* Pt2Au3 [R-3m], -2% biaxial strain in the (0001) plane: r²SCAN density of states within about 0.2 eV of the Fermi level 0.409 states/eV per atom, energy relative to the unstrained cell 12.94 meV/atom, mean in-plane stress, positive in tension -6.541 GPa
* Gd2Fe2I [P63/mmc]: r²SCAN electrons per atom (filled shells, Gd 5d) 2.2, band centre from the Fermi level (filled shells, Gd 5d) -2.21 eV, electrons per atom (filled shells, Gd 4f) 7.0, band centre from the Fermi level (filled shells, Gd 4f) -5.67 eV, electrons per atom (filled shells, Fe 3d) 6.8, band centre from the Fermi level (filled shells, Fe 3d) -2.18 eV
* Mn2ZrWO8(010) [Cmmm], 10.5 Å film: PBEsol+DMFT (remark: not the ground state) calculated band gap 1.58 eV
* La2AuAl3 [Fmmm]: r²SCAN electrons per atom (filled shells, Al 3p) 2.3, band centre from the Fermi level (filled shells, Al 3p) -2.00 eV
* NbVO5 [Pnma], Ru substituting for V, 1 in 4: PBEsol net spin moment of the cell 1 μB, largest spin moment on one atom 0.409 μB
* Pd4Cu3Ge2 [C2/m]: r²SCAN states at the Fermi level 0.28 per eV per atom
* ErPdSb [F-43m]: HSE06 (remark: 4f levels left out) calculated band gap 0.42 eV [experiment: band gap 0.28 eV (polycrystal, Arrhenius slope of high-temperature resistivity)]
* Ba3Zn8 [Immm]: r²SCAN unscreened plasma energy of free electrons 3.66 eV, least unscreened plasma energy over polarisations 3.14 eV, lowest plasmon 9.85 eV, plasmonic quality −ε1/ε2 at 633 nm 0.94, sunlight absorbed by an opaque piece 32 %, daylight through a 10 nm film 39 %
* Ti5Rh4Ir [P4/mmm]: r²SCAN interband ε2 (0.5 eV) 52, interband ε2 (0.75 eV) 34, interband ε2 (1 eV) 26, interband ε2 (1.25 eV) 29, interband ε2 (1.5 eV) 29, interband ε2 (2 eV) 22
* YNi4Zn8 [I4/mmm]: r²SCAN resistivity times mean free path along worst axis 14.8 ×10⁻¹⁶ Ω m²
* Rb2NiCl7 [C2/c]: r2SCAN+U+rVV10 mean Bader basin volume (Rb) 28.5 Å³, mean Bader basin volume (Ni) 10.2 Å³, mean Bader basin volume (Cl) 29.6 Å³
* BaSrScTaO6 [Cm]: r²SCAN formation energy -3.49 eV per atom
* Na2TcCl2F4 [C2/m]: r²SCAN electron density of states mass 6.3 m_e, effective density of conduction states at 300 K 3.9e+20 per cm³, distance to the next conduction band of its spin 0.03 eV, distance to the conduction bottom of the other spin 0.58 eV, hole mass 2.6 m_e, hole density of states mass 2.7 m_e
* Fe3PbSn2 [P6/mmm]: MACE-MPA-0 (machine-learned potential) (remark: not the ground state) lowest optical phonon at the zone centre (negative if imaginary) 66.66 cm⁻¹
* RbCuGeS3 [P4cc]: HSE06 net magnetic moment 0.00 μB per atom
* La4IrSn8 [Pmm2]: r²SCAN states at the Fermi level 0.51 per eV per atom
* AgMoO2(PO4) [P21/c], native Ag interstitial, in the growth that favours it most: r2SCAN with HSE06 band edges formation energy with Fermi level at valence band top (charge +1) -1.64 eV, formation energy with Fermi level at valence band top (charge 0) 0.89 eV
* C4HCl2NO2 [P21/c]: HSE06 calculated band gap 3.25 eV
* AcSCl [P21/c]: r2SCAN+rVV10 mean Bader basin volume (Ac) 24.8 Å³, mean Bader basin volume (S) 33.8 Å³, mean Bader basin volume (Cl) 34.4 Å³
* RbTl2VF6 [P21/c]: r2SCAN+U field gradient Vzz (Rb) -5.69 ×10²¹ V/m², field gradient's asymmetry (Rb) 0.41, quadrupole coupling size (Rb) 18.4 MHz, highest NQR line (Rb) 9.44 MHz, field gradient Vzz (Tl) -6.58 ×10²¹ V/m², field gradient's asymmetry (Tl) 0.69
* V2MoS6 [P63/mmc]: r2SCAN+rVV10 density 4.07 g/cm³, energy above competing phases 21 meV/atom, cohesive energy 4.83 eV/atom, states at Fermi level 0.17 per eV per atom
* ordered W0.5Mo0.5S2 [Amm2], Ni dopant on a W site: HSE06 transition level above valence band (+1/0) 0.01 eV, transition level below conduction band (+1/0) 1.52 eV, transition level above valence band (0/-1) 0.57 eV, transition level below conduction band (0/-1) 0.96 eV, transition level above valence band (-1/-2) 1.11 eV
* trigonal SnS2(0001) grown on rhombohedral Al2O3(0001): r2SCAN+rVV10 with HSE06 band edges valence offset (film less substrate) -0.366 eV, conduction offset (film less substrate) -6.28 eV
* BaZnTe2O7 [Ama2]: r²SCAN largest longitudinal e 0.56 C/m², largest longitudinal d 2.9 pC/N, largest shear d 4.1 pC/N, size of hydrostatic d 0.4 pC/N, largest longitudinal g 16.7 mV m/N, largest thickness coupling k2 0.8 %